DFT results

Q: What does r2SCAN give for PdNiYSi₂ [I4̄m2, no. 119]?
A: The width of the hyperbolic frequency range is 0.00 eV and the mean interband ε″ (800–2500 nm) is 28.

Task: estimate the r²SCAN+U result for AlNi₃LiO₅ [C2/m, no. 12].
Answer: calculated band gap 3.4 eV

Q: What does r²SCAN+rVV10 give for Mg₂Sr₂Sb₃ [C2/m, no. 12] (at a temperature of 300 K)?
A: The frequency at which the normalised accumulated lattice thermal conductivity reaches 50% is 45 1/cm and the frequency at which the normalised accumulated lattice thermal conductivity reaches 90% is 91 1/cm.

Task: estimate the r2SCAN result for PdIr₂Ti₃ [P4/mmm, no. 123].
Answer: elastic tensor component C11 337 GPa, elastic tensor component C12 104 GPa, elastic tensor component C13 173 GPa, elastic tensor component C33 279 GPa, elastic tensor component C44 85.0 GPa and elastic tensor component C66 62.1 GPa

Task: estimate the LDA result for a (311) slab of Rh₃Cr [Pm3̄m, no. 221] (thickness t = 6.8 Å).
Answer: electronic density of states near the Fermi level (within about 0.2 eV) 1.407 states/eV per atom, degree of spin polarisation around E_F 20.33 % and largest atomic spin magnetic moment 2.537 μB

Q: What does r²SCAN+U+rVV10 give for C₄H₂₀Cl₄CoN₂O₄ [P1̄, no. 2]?
A: The B/G is 2.07, the longitudinal wave speed c_L is 4.21 km s⁻¹, the transverse acoustic velocity is 2.28 km s⁻¹, the average sound velocity is 2.54 km s⁻¹, the T_Debye is 356 K and the minimum lattice thermal conductivity κ_min is 1.1 W/(m K).

Q: What does r2SCAN give for IrRuZr₆ [I4/mmm, no. 139]?
A: The CIELAB lightness L* is 81, the CIELAB a* is -1, the color parameter b* is 3 and the C* (CIELAB color) is 4.

Q: What does r2SCAN give for Sr2GaGe3 [Cm]?
A: The electric field gradient (EFG) V_zz at gallium nuclei is -0.92 ×10²¹ V/m², the asymmetry parameter η of the Ga EFG tensor is 0.67, the absolute value of the nuclear quadrupole coupling constant of gallium is 3.81 MHz and the highest ν_NQR(Ga) is 2.04 MHz.

Task: estimate the HSE06 result for vanadium tetrafluoride [Pnnm, no. 58].
Answer: calculated E_g (direct) 3.40 eV

Q: What does r2SCAN give for HfZrSnN [P-6m2]?
A: The g(E_F) is 0.41 per eV per atom.

Q: What does r2SCAN give for Ba8Sr6Ir [R-3] (remark: metallic, and in good metals electrons carry most of the heat)?
A: The B/G is 1.85, the longitudinal wave speed c_L is 2.30 km s⁻¹, the transverse acoustic velocity is 1.29 km s⁻¹, the average sound velocity is 1.44 km s⁻¹, the T_Debye is 110 K and the minimum lattice thermal conductivity κ_min is 0.18 W/(m K).

Q: What does r2SCAN give for La4PdIn [C2/c]?
A: The electric field gradient (EFG) V_zz at palladium nuclei is 16.5 ×10²¹ V/m², the asymmetry parameter η of the Pd EFG tensor is 0.27, the absolute value of the nuclear quadrupole coupling constant of palladium is 264 MHz, the highest ν_NQR(Pd) is 78.1 MHz, the electric field gradient (EFG) V_zz at indium nuclei is -5.57 ×10²¹ V/m² and the asymmetry parameter η of the In EFG tensor is 0.72.

Q: What does an estimate of Ce³⁺'s light (PBEsol ΔSCF and a learned potential's force constants, scaled to measurement) give for SrLaAlGeN4 [I-4] (site: Sr)?
A: The predicted energy of the 5d–4f luminescence of Ce³⁺ is 1.79 eV.

Task: estimate the r²SCAN+rVV10 result for the (01-12) surface of CuSbS3 [R-3] (ending in S over Sb, from the bulk band edges).
Answer: surface IP 5.4 eV

Q: What does r2SCAN give for Au₃PdCa₂ [Pmm2, no. 25]?
A: The atomic volume is 22 Å³/atom.

Task: estimate the derived from HSE06, and from the study of a defect (r²SCAN, against HSE06's band edges) result for a Hᵢ center in cubic pyrochlore scandium pyrogermanate.
Answer: E_form(H⁺) at the H donor level 2.53 eV

Task: estimate the PET-MAD-S 1.6+D3(BJ) (machine-learned potential) result for Hf₃S₅Se [Cm, no. 8] (remark: without LO-TO splitting).
Answer: highest phonon wavenumber at q = 0 (without LO–TO splitting) 326 1/cm

Q: What does r²SCAN + spin-orbit coupling give for C₁₉H₁₃Br₂N₃O₂ [C2/c, no. 15]?
A: The valence-band spin-splitting energy is 0.00 meV, the valence-band spin-splitting coefficient α is 0.00 eV Å, the conduction-band spin splitting is 0.00 meV and the SOC-induced spin-splitting parameter α (conduction band) is 0.00 eV Å.

Q: What does r²SCAN+rVV10 with HSE06 band edges give for a F_{O} center in C₆H₆AgNO₃S [P2₁/c, no. 14] (position 4e, fractional coordinates 0.11, 0.5, 0.76, with the crystal's decomposition phases as atomic reservoirs)?
A: The defect formation energy at the valence band maximum (q = 0) is 1.63 eV and the defect formation energy at the valence band maximum (q = -1) is 3.73 eV.

Task: estimate the r²SCAN+rVV10 result for α-CuV2O6 [P-1].
Answer: maximum magnetic moment on an individual atom 0.65 μB, saturation magnetization 0.00 T and energy gain of the FM state over the most stable alternative spin configuration -10 meV per magnetic atom
As measured, CuV2O6 (P-1) has an ordered moment of 0.72 μB (for Cu, assuming one of two possible magnetic structures, extrapolated to 0 K, by neutron diffraction, on a powder).

Q: What does r2SCAN give for a nearest-neighbor Cl_{O}–Ga_{Al} pair in alpha-alumina?
A: The (+/2+) charge transition level above the VBM is -0.53 eV and the (−/+) charge transition level above the VBM is 5.84 eV.

Q: What does r²SCAN+rVV10 give for Fm-3m RbBr(110) on P21/c La2SiO5(100), fit 2?
A: The work of separation (WoS) is 0.539 J/m^2, the minimum distance across the interface d_min is 2.81 Å and the interfacial dipole shift is 0.462 eV.

Q: What does r2SCAN give for In₄AuRh₅ [P4/mmm, no. 123]?
A: The rhodium 4d density of states at the Fermi energy per eV per rhodium atom is 0.57, the gold 5d density of states at the Fermi energy per eV per gold atom is 0.22, the indium 5s density of states at the Fermi energy per eV per indium atom is 0.010 and the indium 5p density of states at the Fermi energy per eV per indium atom is 0.12.

Q: What does r²SCAN+rVV10 give for a (101) slab of Bi₂GaLa₇N₂ [I4/mmm, no. 139] (outermost layer La, subsurface LaN, La and LaN)?
A: The E_vac − E_F is 2.9 eV.

Task: estimate the r2SCAN result for PtPdMg₄ [I422, no. 97].
Answer: atomic volume 19 Å³/atom

Q: What does PBEsol give for MgCd₂S₂Se [Imm2, no. 44]?
A: The ΔH_f is -0.9 eV atom⁻¹.

Task: estimate the r2SCAN result for AgCu₄Sr [F4̄3m, no. 216].
Answer: wavelength at the reflectance minimum 500 nm and R at the reflectance dip 53 %

Task: estimate the r²SCAN+rVV10 result for hexagonal Sc₅Si₃(101̄0)/PbFCl-type NdSF(001).
Answer: minimum distance across the interface d_min 2.46 Å and interfacial dipole shift -1.38 eV

Task: estimate the r2SCAN result for In₇PAs₆ [R3m, no. 160] (4 GPa).
Answer: atomic volume 26 Å³/atom

Task: estimate the HSE06 result for LaNiO₄ [P1̄, no. 2].
Answer: max abs(m) in Ni atomic spheres 0.88 μB

Task: estimate the r2SCAN result for PbHgCa [P6₃/mmc, no. 194].
Answer: average Bader charge of Ca 1.40 e, average Bader charge of Hg -0.71 e and average Bader charge of Pb -0.69 e

Task: estimate the r2SCAN result for AlCr₈Nb₂Hf [R3m, no. 160].
Answer: closest Cr–Cr contact distance 2.43 Å, Hf–Cr nearest-neighbor distance 2.83 Å, Nb–Cr nearest-neighbor distance 2.84 Å and Cr–Al nearest-neighbor distance 2.86 Å